First-principles data

[r²SCAN] zircon-type O4SmV (remark: 4f levels left out): calculated least direct gap = 3.36 eV
[r²SCAN+U] ilmenite-type CoMnO3: calculated least direct gap = 1.54 eV
[HSE06] Li2Ba4Cd3As6 [Cmcm]: calculated least direct gap = 1.03 eV
[HSE06] orthorhombic KNbO6W [Ima2]: calculated least direct gap = 4.46 eV
[r²SCAN] alpha-MoTe2: calculated least direct gap = 1.06 eV; vs measured: smallest direct gap 1.03 eV (room-temperature photoluminescence)
[HSE06] rhombohedral F6FeLiMn [R3]: calculated least direct gap = 3.23 eV, density = 3.51 g/cm³
[HSE06] trigonal KO6TeV [P3]: calculated least direct gap = 3.25 eV
[r²SCAN+U] SrFe2O4 [I-4]: calculated least direct gap = 3.26 eV
[HSE06] monoclinic ordered Hf0.5Ti0.5Cl2 [Cm]: calculated least direct gap = 1.37 eV
[HSE06] triclinic BrCl2IZr2 [P-1]: calculated least direct gap = 1.09 eV
[r²SCAN] orthorhombic ordered Cs0.75Li0.25Pb [Cmcm]: calculated least direct gap = 0.77 eV
[r²SCAN] rhombohedral KS2Sc [R-3m]: calculated least direct gap = 2.84 eV
[r²SCAN] tetragonal BaFe2Se4 [I4/m]: calculated least direct gap = 1.35 eV
[HSE06] trigonal NOP [P32]: calculated least direct gap = 7.39 eV, density = 2.98 g/cm³
[HSE06] rhombohedral BiKS2 [R-3m]: calculated least direct gap = 2.46 eV, calculated band gap with spin-orbit coupling = 1.53 eV; vs measured: band gap 1.55 eV (powder, diffuse reflectance); BiKS2 (alloy, Fm-3m): band gap 1.23 eV (diffuse reflectance)
[HSE06] tetragonal CuLi3S2 [I-42d]: calculated least direct gap = 3.38 eV, density = 2.78 g/cm³, energy above competing phases = 6 meV/atom
[r²SCAN] scheelite-type YVO4 [I41/a]: calculated least direct gap = 3.18 eV; vs measured: YVO4 (I41/amd): band gap 3.7 eV (host lattice of activated phosphor)
[HSE06] trigonal PtSSe [P3m1]: calculated least direct gap = 1.17 eV
[HSE06] orthorhombic K2OSZn [Ima2]: calculated least direct gap = 3.60 eV
[r²SCANh] orthorhombic LaScSe3 [Pnma]: calculated least direct gap = 1.20 eV, density = 5.69 g/cm³, energy above competing phases = 85 meV/atom
[r²SCAN] orthorhombic O6WY2 [P212121], no spin: calculated least direct gap = 3.86 eV
[r²SCAN+rVV10] hexagonal ScSe3Y [P63/mmc]: calculated least direct gap = 1.27 eV
[r²SCANh] tetragonal Al2GeP4Zn [P-42m]: calculated least direct gap = 1.46 eV, density = 3.25 g/cm³, energy above competing phases = 22 meV/atom
[r²SCAN] monoclinic KLiO6Os2 [C2/m]: calculated least direct gap = 1.01 eV